Compound	Space group	Case	Theory	Remark	Result	experiment
Cl$_2$FGa	C2/m	-	r²SCAN+rVV10	-	density 3.14 g/cc; formation energy with respect to competing phases 101 meV atom⁻¹; cohesive energy per atom 3.43 eV/atom	-
Na$_2$O$_6$TeZr	R-3	-	r2SCAN	-	density 4.99 g/cc; formation energy with respect to competing phases -29 meV atom⁻¹; cohesive energy per atom 4.96 eV/atom	-
Br$_6$Fr$_2$Pu	Fm-3m	-	r²SCAN+rVV10	-	density 5.77 g/cc; spin-orbit-corrected formation energy per atom -1.894 eV/atom	-
amorphous Ga30In29Sn29Zn12 oxide	-	-	r²SCAN+rVV10	a learned potential made the glass	density 6.33 g/cc	-
BaMnSe3	P63/mmc	-	r²SCAN+rVV10	elastically unstable	density 5.70 g/cc	-
BaInN$_5$Nb$_2$	Pna2$_1$	-	r²SCAN+rVV10	-	density 5.43 g/cc; formation energy with respect to competing phases 45 meV atom⁻¹; cohesive energy per atom 5.67 eV/atom	-
F$_7$GaPd	C2	-	r²SCAN+rVV10	-	density 4.95 g/cc; formation energy with respect to competing phases 15 meV atom⁻¹; cohesive energy per atom 3.59 eV/atom	-
Al$_2$Si	P4/nmm	-	r2SCAN	-	density 2.827 g/cc; mean distance to the closest neighbouring atom 2.599 Å; length of lattice vector a 3.810 Å; c lattice constant 6.638 Å; mean distance between the Al site and its first-shell neighbors 2.744 Å	-
K2SnTe3	P-1	-	r²SCAN+rVV10	-	density 4.26 g/cc; formation energy with respect to competing phases 39 meV atom⁻¹; cohesive energy per atom 2.94 eV/atom	-
Gd$_2$O$_2$(CN$_2$) (gadolinium dioxymonocyanamide)	P-3m1	-	r2SCAN	-	density 6.31 g/cc; formation energy with respect to competing phases -75 meV atom⁻¹; cohesive energy per atom 6.73 eV/atom	-
CuTaO3	C2/m	-	r2SCAN	-	density 7.07 g/cc; formation energy with respect to competing phases 42 meV atom⁻¹; cohesive energy per atom 6.35 eV/atom	-
YHfCo4	F-43m	-	r2SCAN	-	density 9.65 g/cc	-
a-Zn$_{0.8}$Al$_{0.15}$In$_{0.05}$O$_{1.1}$	-	-	r²SCAN+rVV10	a learned potential made the glass	density 5.22 g/cc	-
Au7Tl2	R-3m	-	r2SCAN	-	density 15.58 g/cc; formation energy with respect to competing phases 22 meV atom⁻¹; cohesive energy per atom 3.13 eV/atom; electronic density of states at the Fermi level N(E$_F$) 0.48 per eV per atom	-
BrCsK$_8$	P4/nmm	-	optB86b-vdW	-	density 1.32 g/cc; formation energy with respect to competing phases 17 meV atom⁻¹; electronic density of states at the Fermi level N(E$_F$) 0.64 per eV per atom	-
LaO$_6$Sn$_2$Ta	R-3	-	HSE06	-	density 7.036 g/cc; mean distance to the closest neighbouring atom 2.093 Å; length of lattice vector a 6.322 Å; c lattice constant 13.36 Å; mean distance between the tin site and the 6 closest atoms 2.481 Å	-
Se$_4$TiV$_2$	C2/m	-	r2SCAN	-	density 5.57 g/cc; formation energy with respect to competing phases 28 meV atom⁻¹; cohesive energy per atom 4.59 eV/atom	-
amorphous Hf56Zr33La11 oxide	-	-	r²SCAN+rVV10	a learned potential made the glass	density 7.785 g/cc; tensile modulus 142.484 GPa; average cation coordination number 6.562; mean bond length 2.165 Å; ΔE$_{form}$ -3.716 eV/atom	-
Fe$_2$Se$_3$ (iron(III) selenide)	R-3c	-	r2SCAN	-	density 5.81 g/cc; cohesive energy per atom 3.69 eV/atom	-
Al$_3$Ir$_2$Rh	Cmmm	-	r2SCAN	-	density 11.79 g/cc; mean distance to the closest neighbouring atom 2.582 Å; length of lattice vector a 4.225 Å; b-axis lattice constant 12.68 Å; c lattice constant 2.988 Å; mean distance between the iridium site and the 8 closest atoms 2.590 Å	-
AlGe$_3$MoV	Cm	-	r2SCAN	-	density 7.348 g/cc; mean distance to the closest neighbouring atom 2.641 Å; length of lattice vector a 8.295 Å; b-axis lattice constant 4.619 Å; c lattice constant 9.244 Å; β (conventional cell) 90.28 degrees	-
a-In$_{0.13}$Te$_{0.87}$	-	-	r²SCAN+rVV10	-	density 5.784 g/cc; tensile modulus 20.398 GPa; mean coordination number 2.698; mean bond length 2.866 Å	-
MoTi5ZrN7	R3m	-	PBEsol	-	density 6.406 g/cc; mean distance to the closest neighbouring atom 2.119 Å; length of lattice vector a 3.011 Å; c lattice constant 51.97 Å; mean distance between the molybdenum site and the 6 closest atoms 2.159 Å	-
face-centered cubic hafnium	-	-	r2SCAN	-	density 13.21 g/cc; formation energy with respect to competing phases 85 meV atom⁻¹; cohesive energy per atom 6.28 eV/atom; electronic density of states at the Fermi level N(E$_F$) 1.34 per eV per atom	Hf (P63/mmc): cohesive energy = 619.4 kJ/mol; Hf (α, hexagonal, P63/mmc): density = 13.31 g/cm³ (293 K)
Cu3Au-type CrPt$_3$	-	-	r2SCAN	-	density 17.89 g/cc; mean distance to the closest neighbouring atom 2.755 Å; length of lattice vector a 3.896 Å; mean distance between the platinum site and the 12 closest atoms 2.755 Å	a = 3.873 Å (diffraction)
Sc$_2$SeZn	Cmcm	-	r2SCAN	-	density 4.878 g/cc; mean distance to the closest neighbouring atom 2.680 Å; length of lattice vector a 3.824 Å; b-axis lattice constant 21.31 Å; c lattice constant 3.915 Å; mean bond length at the Se site for 6-fold coordination 2.749 Å	-
a-Ti$_{0.49}$Ta$_{0.23}$Ge$_{0.2}$Nb$_{0.08}$O$_{2.155}$	-	-	r²SCAN+rVV10	a learned potential made the glass	density 4.90 g/cc	-
HfPbS$_4$Sr	Cmmm	-	HSE06	-	density 5.550 g/cc; mean distance to the closest neighbouring atom 2.573 Å; length of lattice vector a 6.935 Å; b-axis lattice constant 14.99 Å; c lattice constant 6.924 Å; mean bond length at the Pb site for 9-fold coordination 3.325 Å	-
AlLu$_3$O$_6$	Cmc2$_1$	-	r2SCAN	-	density 8.67 g/cc; formation energy with respect to competing phases 29 meV atom⁻¹; cohesive energy per atom 7.03 eV/atom	-
BaCr$_2$S$_5$Sn	P-1	-	r2SCAN	-	density 4.07 g/cc; formation energy with respect to competing phases 61 meV atom⁻¹; cohesive energy per atom 4.21 eV/atom	-
GaLa$_2$Sb$_3$	Pnma	spin-unpolarized	r²SCAN+rVV10	-	density 6.58 g/cc; cohesive energy per atom 4.30 eV/atom; electronic density of states at the Fermi level N(E$_F$) 0.047 per eV per atom	-
ordered Zn$_{0.25}$Cd$_{0.75}$At$_2$	P-3m1	-	HSE06+D3	-	density 7.436 g/cc; mean distance to the closest neighbouring atom 3.015 Å; length of lattice vector a 8.652 Å; c lattice constant 7.173 Å; mean bond length at the Cd site for 6-fold coordination 3.078 Å; mean bond length at the Zn site for 6-fold coordination 2.971 Å	-